Simulation summary

formula & symmetry & case & experiment & method & remark & result \\
\hline
hexagonal SrCuSb & P6̄m2, no. 187 & - & - & r2SCAN+rVV10 & - & single-crystal elastic constant C11 128 GPa; single-crystal elastic constant C12 44.0 GPa; single-crystal elastic constant C13 21.4 GPa; single-crystal elastic constant C33 88.7 GPa; single-crystal elastic constant C44 27.7 GPa \\
PbCd2Cl6 & P-31m & - & - & r²SCAN & - & theoretical density 4.33 g/cc; formation energy ΔEcp relative to the most competing phases 14 meV per atom; cohesion energy 2.79 eV per atom \\
monoclinic Bi₂Ti₂O₇ (bismuth pyrotitanate) & C2/m, no. 12 & - & - & r²SCAN & - & computed logarithmic volume derivative of the minimum direct bandgap -1.42 eV; B 30.6 GPa \\
cubic Ca₂NF (calcium nitride fluoride) & Fd3̄m, no. 227 & mobile electrons & - & r2SCAN + SOC & - & thermoelectric power (TEP) at 300 K with doping of 1e+18 per cubic centimetre -402 μV/K; thermoelectric power (TEP) at 300 K with doping of 1e+19 per cubic centimetre -212 μV/K; thermoelectric power (TEP) at 300 K with doping of 1e+20 per cubic centimetre -69 μV/K \\
monoclinic CsCO₂F & P2₁/m, no. 11 & - & - & r²SCAN & - & conduction-band effective mass at 12° from [101] 0.52 m0; conduction-band effective mass at 14° from [101̄] 0.65 m0; effective electron mass in the b direction 0.68 m0 \\
rhombohedral Hf₂Cr₃Mn & R3̄m, no. 166 & zirconium on the hafnium site, 1 in 8 & - & HSE & - & electronic DOS in a window of about ±0.4 eV centered on the Fermi energy 0.429 states/eV per atom \\
Ti8CuAg3 & P4/mmm & - & - & r²SCAN & - & unscreened plasma energy of the conduction electrons 3.02 eV; lowest unscreened intraband plasma energy over electric-field directions 2.40 eV; lowest plasmon frequency 11.69 eV; Q_LSP (−ε′/ε″) at 633 nm 0.05; solar absorptance of an opaque sample 40 %; visible transmittance T_vis at a film thickness of 10 nm 16 % \\
orthorhombic CuSi₂ & Pmma, no. 51 & - & - & r²SCAN & - & theoretical density 3.99 g/cc; formation energy ΔEcp relative to the most competing phases 42 meV per atom; cohesion energy 4.40 eV per atom; total DOS at the Fermi energy 0.10 per eV per atom \\
RbCaMn2Br8 & P-3 & - & - & r2SCAN+U+rVV10 & - & V/N 32.4 Å3/atom \\
hexagonal ScAlCO & P6₃mc, no. 186 & magnesium on the aluminum site & - & HSE & further charges may be stable & transition level ε(0/-) measured from the VBM 0.18 eV; transition level ε(0/-) measured down from the CBM 1.99 eV \\
InTa3O9 & P21/m & electrons & - & HSE06 + SOC & - & maximum power factor per unit relaxation time (PF/τ) at 300 K 6.2 ×10¹⁰ W/(m K² s); maximum power factor per unit relaxation time (PF/τ) at 600 K 15 ×10¹⁰ W/(m K² s); maximum power factor per unit relaxation time (PF/τ) at 900 K 23 ×10¹⁰ W/(m K² s) \\
CuC2NH2Br & P-1 & (01-1) surface, ending in H over Br & - & r2SCAN+rVV10 & - & displacement of surface hydrogen atoms away from the middle of the slab 0.03 Å \\
monoclinic K₂RuF₅ & C2/m, no. 12 & - & - & HSE & - & computed bandgap 2.73 eV \\
orthorhombic LiCa₂AlSi₂ & Ibam, no. 72 & - & - & GGA-PBEsol & - & bulk elastic modulus 53 GPa \\
tetragonal CaFeZnP & P4/nmm, no. 129 & - & - & r2SCAN + SOC & - & MAE per unit volume 0.28 MJ/m³; magnetocrystalline anisotropy energy 0.13 meV per magnetic atom \\
iseite (Mn₂Mo₃O₈) & - & - & - & r2SCAN+U & - & band gap pressure coefficient -25.6 meV/GPa; computed band-gap deformation potential dE_g/d ln V 4.36 eV; computed logarithmic volume derivative of the minimum direct bandgap 4.36 eV; logarithmic volume derivative of the magnetic moment 0.09; B 170 GPa \\
cubic Ba₂CoWO₆ & Fm3̄m, no. 225 & - & a = 8.106 Å (cubic double perovskite, rock-salt ordered, 300 K, neutron powder diffraction) & HSE06+D3 & - & length of lattice vector a 8.030 Å \\
orthorhombic BaY₂CuO₅ (Y211) & Pnma, no. 62 & - & - & r2SCAN+U & - & distance between the nearest copper and oxygen atoms 1.98 Å; distance between the nearest yttrium and oxygen atoms 2.27 Å; distance between the nearest barium and oxygen atoms 2.61 Å \\
cubic La₄AgIn₁₂ & Im3̄m, no. 229 & - & - & r²SCAN & - & average atomic basin volume of lanthanum from Bader analysis 24.6 Å³; average atomic basin volume of silver from Bader analysis 23.3 Å³; average atomic basin volume of indium from Bader analysis 27.3 Å³ \\
monoclinic RbCrSnS₄ & Pm, no. 6 & - & - & PBEsol+U, on the structure from r2SCAN+rVV10 & - & ion-clamped dielectric constant 6.07 \\
cubic Na₂O (sodium oxide) & Fm3̄m, no. 225 & - & - & r²SCAN & - & κl,avg (300 K) 10.79 W/(m·K); isotropic average of the lattice thermal conductivity tensor at 300 K in the absence of isotopic disorder 10.79 W/(m·K) \\
tetragonal Hf₂MnRh & P4/mmm, no. 123 & - & - & r²SCAN & doubtful & mean carrier speed at the Fermi energy 3.158 10⁵ m/s \\
SbN9 & R-3 & - & - & rev-vdW-DF2 & - & V/N 14.2 Å3/atom \\
tetragonal Zr₃CuZn₂ & P4/mmm, no. 123 & - & - & HSE & - & computed bandgap 0.00 eV \\